Measured properties

## Ba2NaNpO6 (cubic ordered perovskite, Fm-3m, 40 atoms per cell)
Experimental results
cell volume: 633.8 Å³

## Mn2SiO4 (Pnma, Z = 4, diffraction)
Experimental results
cell volume: 325 Å³

## CaAl12O19 (hexagonal, P63/mmc, Z = 2)
Experimental results
cell volume: 580.2 Å³

## Na2LiGaAs2 (Cmce, 48 atoms per cell, diffraction)
Experimental results
cell volume: 999.2 Å³

## Ta2V3Ge (C14 Laves, P63/mmc, Z = 2, approximate composition)
Experimental results
cell volume: 182.7 Å³

## Mg12Nd (β, tetragonal, I4/mmm, 26 atoms per cell, precipitate in Mg alloy)
Experimental results
cell volume: 625.9 Å³

## Cs3Re3S4I4 (Fm-3m, Z = 8, diffraction)
Experimental results
cell volume: 3976 Å³

## HgTe (F-43m, Z = 4)
Experimental results
cell volume: 269.8 Å³

## Ca4In2N (I41/amd, 28 atoms per cell, powder diffraction)
Experimental results
cell volume: 701.4 Å³

## C12H9BrN2 (P-1, 48 atoms per cell, 293 K, diffraction)
Experimental results
cell volume: 521.3 Å³

## Li3Sb (D0_18, P63/mmc, Z = 2)
Experimental results
cell volume: 159.8 Å³

## MnO (rock-salt, Fm-3m, Z = 4, listed as Mn1-xO)
Experimental results
cell volume: 87.81 Å³